Calculated properties

titanium dioxide(B) (C2/m) was studied in DD-r2SCANH, where its calculated energy gap equals 4.88 eV. When it is measured, the band gap is 3.0 eV (TiO2 (B), n-type). Within HSEsol, rock-salt silver bromide (Fm-3m) is found to have a calculated energy gap of 1.86 eV. In the lab, AgBr (Fm-3m) shows a band gap of 2.5 eV (powder, UV-vis diffuse reflectance). Within PBE0@PBE, rock-salt zinc oxide (Fm-3m) is found to have a calculated energy gap of 3.43 eV. Measurements on ZnO (P63mc) find a band gap of 3.3 eV (298 K). LuHfTaO6 (Cm) was studied in r²SCAN, where its calculated energy gap equals 3.85 eV. Within HSE06@PBE, Na2BrF (P4/mmm) is found to have a calculated energy gap of 6.12 eV. Within HSE, K2Bi2Ta2WO12 (Ama2) is found to have a calculated energy gap of 3.41 eV. Within HSE, B4CO4 (Cmc2_1) is found to have a calculated energy gap of 7.81 eV. K2AgSb (Cmcm) was studied in r2SCAN+rVV10, where its calculated energy gap equals 1.40 eV. Within DD-r2SCANH, Li2MgTiO4 (I-4m2) is found to have a calculated energy gap of 4.28 eV. Within HSE, Na2O2 (sodium peroxide) (P6/m) is found to have a calculated energy gap of 2.88 eV. Within HSE, NbVO5 (Pna2_1) is found to have a calculated energy gap of 3.41 eV. CdPdF6 (R-3) (on the lattice of CdSnF6) was studied in PBE0@PBE, where its calculated energy gap equals 4.54 eV. Cr3F8 (P-1) was studied in HSE, where its calculated energy gap equals 3.47 eV. Na2O (sodium oxide) (Fm-3m) was studied in GGA-PBEsol, where its calculated energy gap equals 1.94 eV. Within GGA-PBEsol, FePtB2 (Pmc2_1) is found to have a calculated energy gap of 0.00 eV. Within r2SCAN+rVV10, Al2GaAs3 (Cmc2_1) is found to have a calculated energy gap of 1.64 eV.